Calculated properties

SnMn2F6 (No. 162) was studied in r2SCAN+U shifted to the HSE06 gap, where its onset of direct absorption at 1 per μm equals 4.88 eV, its calculated onset above band gap equals 0.44 eV, its onset of direct absorption at 10 per μm equals 5.19 eV, its direct absorption at 589 nm equals 0.00 per μm and its efficiency of an ideal solar cell 0.5 μm thick by direct absorption equals 0.0 %. trinickel tetrasulfide (No. 227) was studied in optB86b-vdW, where its density of states within about 0.4 eV of the Fermi level equals 0.631 states/eV per atom. Within PET-OMat-S (machine-learned potential), Sr6S5Se (No. 12) is found to have a volume of 28 Å³ per atom. CuPtPdNi (No. 99) was studied in r2SCAN+SOC, where its spin magnetisation equals 0.34 T. GaCoGe2 (No. 63) was studied in r2SCAN, where its density equals 6.21 g/cm³, its energy above competing phases equals 167 meV/atom, its cohesive energy equals 3.77 eV/atom and its states at Fermi level equals 0.29 per eV per atom. cubic GaN(110) covered by rhombohedral LaAlO3(10-14) was studied in r2SCAN+rVV10, where its work of separation equals 2.29 J/m², its shortest distance across equals 1.86 Å and its interface dipole equals -1.07 eV. ULi2GeTe4 (No. 10) was studied in r2SCAN+rVV10, where its electron density of states mass equals 4.1 m_e, its effective density of conduction states at 300 K equals 2.1e+20 per cm³, its distance to the next conduction band of its spin equals 0.16 eV, its hole mass equals 0.80 m_e, its hole density of states mass equals 2.0 m_e and its effective density of valence states at 300 K equals 7.2e+19 per cm³. LuH2Br (No. 166) was studied in r2SCAN+rVV10, where its mean electron mass equals 0.82 electron masses. Within HISS, monoclinic germanium dioxide (001) (7.0 Å thick film) is found to have a calculated smallest direct gap of 5.159 eV. Experimentally, bulk GeO2 (rutile, P42/mnm) has a band gap of 4.68 eV (10 K, optical absorption). Ag2Fr3F9 (No. 164) was studied in r2SCAN, where its energy above hull equals 25 meV/atom, its density equals 6.20 g/cm³ and its formation energy with spin-orbit coupling equals -2.012 eV/atom. Tm2CdGe2 (P4/mbm) was studied in r2SCAN, where its interband ε2 (0.5 eV) equals 25, its interband ε2 (0.75 eV) equals 20, its interband ε2 (1 eV) equals 19, its interband ε2 (1.25 eV) equals 20, its interband ε2 (1.5 eV) equals 21 and its interband ε2 (2 eV) equals 18. Hg2CuCs3F9 (No. 12) was studied in HSE06, where its calculated least direct gap equals 3.03 eV and its calculated band gap with spin-orbit coupling equals 2.64 eV.